Calculated properties

compound & space group & case & method & γ [mJ/(mol K²)] & experimental value \\
\hline
BeHgCuSe3 & Imm2 & - & PBEsol+DMFT & 5.334 & - \\
orthorhombic ScCo2CSi & Fmm2 & - & PBEsol+DMFT & 9.500 & - \\
orthorhombic CoB & Pnma & - & PBEsol+DMFT & 0.618 & Sommerfeld coefficient 0.66 mJ/(mol K²) \\
monoclinic Tl2RhCl2Br4 & C2/m & - & PBEsol+DMFT & 15.381 & - \\
Ti2Zn2Sn & Cmmm & - & PBEsol+DMFT & 12.490 & - \\
rhombohedral Co3Ni & R-3m & +3% isotropic strain within the (0001) plane & PBEsol+DMFT & 64.72 & - \\
NbTaWMo & Cmm2 & - & PBEsol+DMFT & 6.440 & - \\
tetragonal V4CrS4 & I4/m & - & PBEsol+DMFT & 15.615 & - \\
Y2TaNbPb2 & P-4m2 & - & PBEsol+DMFT & 16.110 & - \\
WNi4 & I4/m & - & PBEsol+DMFT & 13.700 & - \\
V2CrCo9 & P4/mmm & - & PBEsol+DMFT & 34.14 & - \\
tetragonal ErRuAuSn & I-4m2 & - & PBEsol+DMFT & 8.368 & - \\
monoclinic Zr2V2CN3 & Pm & - & PBEsol+DMFT & 11.144 & - \\
orthorhombic TiNb2Mo3 & Cmmm & +0.75% isotropic strain within the (010) plane & PBEsol+DMFT & 17.064 & - \\
tetragonal Pt2Ni(100) & I4/mmm & 4.1 Å thick film & PBEsol+DMFT & 38.10 & - \\
L12 Ni3Sn & Pm-3m & - & PBEsol+DMFT & 9.072 & Ni3Sn (P63/mmc): Sommerfeld coefficient 9 mJ/(mol K²) (from the heat capacity, on a polycrystal) \\